{"compound": "N2SiSr", "space_group": "P21/c, monoclinic", "method": "HSE06", "theoretical minimum vertical gap between the valence and conduction bands [eV]": 4.20, "expt.": "optical gap 4.2 eV (roughly, at an unstated temperature)"}
{"compound": "CrGaO6Te", "space_group": "P42nm, tetragonal", "method": "HSE06", "theoretical minimum vertical gap between the valence and conduction bands [eV]": 3.73, "theoretical band gap in the presence of spin-orbit coupling [eV]": 3.57}
{"compound": "MgInUCl6", "space_group": "P-31c", "method": "HSE06", "theoretical minimum vertical gap between the valence and conduction bands [eV]": 3.07}
{"compound": "Ag2NiO6Te", "space_group": "R3, rhombohedral", "method": "r2SCANh", "theoretical minimum vertical gap between the valence and conduction bands [eV]": 2.03, "crystallographic density D_x [g/cm^3]": 6.74, "energy above the lowest-energy combination of other phases [meV atom⁻¹]": 48}
{"compound": "AmBiFeMnO6", "space_group": "P21, monoclinic", "method": "HSE06", "theoretical minimum vertical gap between the valence and conduction bands [eV]": 2.17}
{"compound": "NaGa2PaBr8", "space_group": "P2/m", "method": "HSE06", "theoretical minimum vertical gap between the valence and conduction bands [eV]": 1.54, "theoretical band gap in the presence of spin-orbit coupling [eV]": 1.33, "theoretical smallest same-k valence-to-conduction gap with SOC [eV]": 1.35}
{"compound": "Bi2O6PdSr", "space_group": "R3, rhombohedral", "method": "HSE06", "theoretical minimum vertical gap between the valence and conduction bands [eV]": 2.28, "theoretical band gap in the presence of spin-orbit coupling [eV]": 2.14, "theoretical smallest same-k valence-to-conduction gap with SOC [eV]": 2.19}
{"compound": "As2HgK2Na2", "space_group": "R-3m, rhombohedral", "method": "HSE06", "theoretical minimum vertical gap between the valence and conduction bands [eV]": 1.35, "theoretical band gap in the presence of spin-orbit coupling [eV]": 1.26, "theoretical smallest same-k valence-to-conduction gap with SOC [eV]": 1.26}
{"compound": "C7H7ClO4", "space_group": "P-1", "method": "HSE06", "theoretical minimum vertical gap between the valence and conduction bands [eV]": 3.80, "theoretical band gap in the presence of spin-orbit coupling [eV]": 3.62}
{"compound": "C10H9BrRu", "space_group": "P21/m", "method": "HSE06", "theoretical minimum vertical gap between the valence and conduction bands [eV]": 5.13, "theoretical band gap in the presence of spin-orbit coupling [eV]": 5.08}
{"compound": "MgZn2Br6·6H2O", "space_group": "Immm, orthorhombic", "method": "r2SCAN+rVV10", "theoretical minimum vertical gap between the valence and conduction bands [eV]": 4.31}
{"compound": "Dy2MoO5", "space_group": "C2/m, monoclinic", "method": "HSE06", "remark": "4f levels left out", "theoretical minimum vertical gap between the valence and conduction bands [eV]": 1.26}
{"compound": "Ba2BeO4Sr", "space_group": "P-3c1, trigonal", "method": "HSE06", "theoretical minimum vertical gap between the valence and conduction bands [eV]": 4.45}
{"compound": "CeO4Rb2Sr", "space_group": "P2/m, monoclinic", "method": "HSE06", "theoretical minimum vertical gap between the valence and conduction bands [eV]": 4.14, "theoretical band gap in the presence of spin-orbit coupling [eV]": 3.98}
{"compound": "bismuthinite (Bi2S3)", "space_group": "Pnma", "method": "HSE06", "theoretical minimum vertical gap between the valence and conduction bands [eV]": 2.01, "theoretical band gap in the presence of spin-orbit coupling [eV]": 1.46, "theoretical smallest same-k valence-to-conduction gap with SOC [eV]": 1.48, "expt.": "band gap 1.3 eV (orthorhombic); Bi2S3 (Pnma): smallest direct gap 1.7 eV (electrodeposited film)"}
{"compound": "Al2Br8Ca", "space_group": "C2/m, monoclinic", "method": "HSE06", "theoretical minimum vertical gap between the valence and conduction bands [eV]": 5.23, "theoretical band gap in the presence of spin-orbit coupling [eV]": 5.16}